{"compound": "LiBaSb", "space_group": "No. 194", "method": "DFT (PBEsol)", "lowest ω_opt(Γ) (< 0 if imaginary) [cm⁻¹]": 64.03, "average linear CTE at 300 K [10⁻⁶/K]": 13.81, "CTE perpendicular to c at 300 K [10⁻⁶/K]": 21.57, "linear thermal expansivity along c at 300 K [10⁻⁶/K]": -1.705, "macroscopic Grüneisen parameter at 300 K": 1.064, "isobaric heat capacity Cp at T = 300 K [J/(mol K)]": 71.31}
{"compound": "MoRu2Al", "space_group": "No. 225", "method": "DFT (PBEsol)", "lowest ω_opt(Γ) (< 0 if imaginary) [cm⁻¹]": 150.0, "average linear CTE at 300 K [10⁻⁶/K]": 7.900, "macroscopic Grüneisen parameter at 300 K": 2.248, "isobaric heat capacity Cp at T = 300 K [J/(mol K)]": 95.28, "entropy at 298.15 K [J/(mol K)]": 118.20}
{"compound": "CdZnS2", "space_group": "No. 160", "method": "DFT (PBEsol)", "lowest ω_opt(Γ) (< 0 if imaginary) [cm⁻¹]": 52.19, "average linear CTE at 300 K [10⁻⁶/K]": 5.776, "macroscopic Grüneisen parameter at 300 K": 0.676, "isobaric heat capacity Cp at T = 300 K [J/(mol K)]": 91.76, "entropy at 298.15 K [J/(mol K)]": 131.44}
{"compound": "antifluorite K2Te", "method": "PET-OMAD-S (machine-learned potential)", "lowest ω_opt(Γ) (< 0 if imaginary) [cm⁻¹]": 103.2, "average linear CTE at 300 K [10⁻⁶/K]": 24.13, "macroscopic Grüneisen parameter at 300 K": 1.050, "isobaric heat capacity Cp at T = 300 K [J/(mol K)]": 75.33, "entropy at 298.15 K [J/(mol K)]": 145.65}
{"compound": "TlYS2", "space_group": "No. 166", "method": "DFT (PBEsol)", "lowest ω_opt(Γ) (< 0 if imaginary) [cm⁻¹]": 50.80, "average linear CTE at 300 K [10⁻⁶/K]": 16.96, "CTE perpendicular to c at 300 K [10⁻⁶/K]": 12.54, "linear thermal expansivity along c at 300 K [10⁻⁶/K]": 25.80, "macroscopic Grüneisen parameter at 300 K": 1.672, "isobaric heat capacity Cp at T = 300 K [J/(mol K)]": 96.80}
{"compound": "Heusler LiAg2Sn", "space_group": "Fm-3m", "method": "DFT (PBEsol)", "lowest ω_opt(Γ) (< 0 if imaginary) [cm⁻¹]": 88.37, "average linear CTE at 300 K [10⁻⁶/K]": 23.33, "macroscopic Grüneisen parameter at 300 K": 2.322, "isobaric heat capacity Cp at T = 300 K [J/(mol K)]": 99.92, "entropy at 298.15 K [J/(mol K)]": 169.20}
{"compound": "alpha-Ti", "method": "PET-OMAD-S (machine-learned potential)", "lowest ω_opt(Γ) (< 0 if imaginary) [cm⁻¹]": 135.8, "average linear CTE at 300 K [10⁻⁶/K]": 3.941, "macroscopic Grüneisen parameter at 300 K": 0.555, "isobaric heat capacity Cp at T = 300 K [J/(mol K)]": 23.33, "entropy at 298.15 K [J/(mol K)]": 30.18, "expt.": "linear thermal expansion coefficient = 8.5 10⁻⁶/K (hexagonal), Grüneisen parameter = 1.25, heat capacity = 25.2 J/(mol K) (293 K), standard entropy = 30.7 J/(mol K) (298.15 K, evaluated compilation)"}
{"compound": "HfS2", "space_group": "No. 14", "method": "DFT (PBEsol)", "lowest ω_opt(Γ) (< 0 if imaginary) [cm⁻¹]": 74.19, "average linear CTE at 300 K [10⁻⁶/K]": 6.369, "macroscopic Grüneisen parameter at 300 K": 0.666, "isobaric heat capacity Cp at T = 300 K [J/(mol K)]": 67.86, "entropy at 298.15 K [J/(mol K)]": 87.18}